First-principles data

At the HSE06 level, Li4CuO3 (Cc) shows a calculated band gap of 3.14 eV. At the r²SCAN+U level, Ba2ScUO6 (Fm-3m) (remark: One compound that might be among its lowest competing phases, Ba17U11O42 (from the Materials Project, space group P-1, with 70 atoms in its primitive cell), went uncalculated, so the energy above the hull may be too low) shows an energy above hull of 0.0 meV/atom. According to MEAM (force field), Pt5Cu (Amm2) has a shear modulus (Hill average) of 65.24 GPa, a Young's modulus (Hill average) of 180.2 GPa, an energy relative to the Cmmm structure of 36.79 meV/atom, a Poisson's ratio (Hill average) of 0.382, a longitudinal speed of sound in a polycrystal of 4.165 km/s and a transverse speed of sound in a polycrystal of 1.823 km/s. According to r2SCAN, PaCe$_{2}$Na$_{3}$S$_{6}$ (C2/m) has a volume of 24.5 Å³/atom. At the r²SCAN+U+rVV10 shifted to the HSE06 gap level, TiZnCsCl$_{6}$ (C2) shows an onset of direct absorption at 1 per μm of 2.86 eV, a calculated onset above band gap of 0.03 eV, an onset of direct absorption at 10 per μm of 4.82 eV, a direct absorption at 589 nm of 0.00 per μm and an efficiency of an ideal solar cell 0.5 μm thick by direct absorption of 1.4 %. At the r2SCAN level, ZrMg$_{6}$Ca (P$\bar{6}$m2) shows a formation energy of 0.02 eV/atom. According to r2SCAN, ZnNiLa (Pnma) has an interband ε2 (0.5 eV) of 64, an interband ε2 (0.75 eV) of 49, an interband ε2 (1 eV) of 39, an interband ε2 (1.25 eV) of 30, an interband ε2 (1.5 eV) of 25 and an interband ε2 (2 eV) of 22. At the HSE06 level, Nb$_{2}$TaCaO$_{8}$ (Cmmm) shows a sizes of the largest moments within atomic spheres (Nb) of 0.23 μB. At the PET-OMat-S (machine-learned potential) level, Al$_{3}$Ag$_{3}$Co (R3m) shows a bulk modulus of 96 GPa. At the r2SCAN level, Pt$_{2}$Sc (I4$_{1}$/amd) shows a states at the Fermi level per eV per atom of its element (Sc 3d) of 0.28 and a states at the Fermi level per eV per atom of its element (Pt 5d) of 0.24. At the r²SCAN+rVV10 level, W$_{2}$CrTe$_{2}$Se$_{4}$ (Pc) (evaluated at temperature T = 600 K) (remark: metallic, and in good metals electrons carry most of the heat; the lattice part leaves out scattering by electrons, so may be too high) shows a lattice thermal conductivity of 10 W/(m K), an isotopically pure lattice thermal conductivity of 10 W/(m K), a lattice thermal conductivity in 100 nm grains of 6.5 W/(m K), a lattice thermal diffusivity of 5.6 mm²/s, an isochoric heat capacity of 1.83 MJ/(m³ K) and a heat capacity weighted anharmonic linewidth percent of frequency of 1.3. According to r2SCAN, MnCu$_{6}$Y$_{4}$S$_{10}$ (P$\bar{1}$) has a formation energy of -1.34 eV/atom.